Measured properties

composition & method & unit cell volume [Å³] \\
\hline
LaPt2 (C15, Fd-3m, 24 atoms per cell) & experiment & 470 \\
Er3AlN (Pm-3m, 5 atoms per cell, X-ray powder diffraction) & experiment & 104 \\
Se (gray, P3121, 3 atoms per cell, 298 K) & experiment & 81 \\
TlCoF3 (perovskite, Pm-3m, Z = 1, cubic or pseudocubic cell) & experiment & 71 \\
C7H2S6 (P-1, 30 atoms per cell, 292 K, diffraction) & experiment & 470 \\
C10H16Cl4N6Pd (P-1, Z = 1, 110 K, diffraction) & experiment & 411 \\
LaNi2P2 (I4/mmm, Z = 2, 295 K, X-ray diffraction) & experiment & 155 \\
AgGaS2 (chalcopyrite, I-42d, 16 atoms per cell) & experiment & 338 \\
InAgS2 (R-3m, hexagonal axes, Z = 3, 293 K, synchrotron powder X-ray diffraction) & experiment & 238 \\
CoSe (P63/mmc, 4 atoms per cell, diffraction) & experiment & 60 \\
CaH4C4O6 (C2221, 60 atoms per cell, 293 K, diffraction) & experiment & 547 \\
Cs3Mg2Cl7 (I4/mmm, 24 atoms per cell, diffraction) & experiment & 671 \\
C7H7CoNO6 (C2/c, 88 atoms per cell, 293 K, diffraction) & experiment & 843 \\
CaMg3SiN4 (I41/a, Z = 16, 293 K, diffraction) & experiment & 1760 \\
CoP4H16N2O16 (P-1, Z = 1, 301 K, diffraction) & experiment & 381 \\
HfHg3Se2Cl6 (P21/c, 24 atoms per cell, diffraction) & experiment & 650 \\
Si (Fd-3m, 8 atoms per cell, diffraction) & experiment & 160 \\
LaMnO3 (R-3c, hexagonal axes, 30 atoms per cell, diffraction) & experiment & 348 \\
GdBi (Fm-3m, Z = 4) & experiment & 250 \\
SmCo9Si4 (Ce2Ni17Si9 type, I4/mcm, 56 atoms per cell, powder, X-ray Rietveld refinement) & experiment & 697 \\
VSi2 (C40, P6222, 9 atoms per cell) & experiment & 115 \\
TiN (cubic, Fm-3m, Z = 4) & experiment & 76 \\
EuAl9Co2 (P6/mmm, Z = 1, 293 K, diffraction) & experiment & 209 \\
NdTiGe (P4/nmm, Z = 2, powder X-ray diffraction) & experiment & 133 \\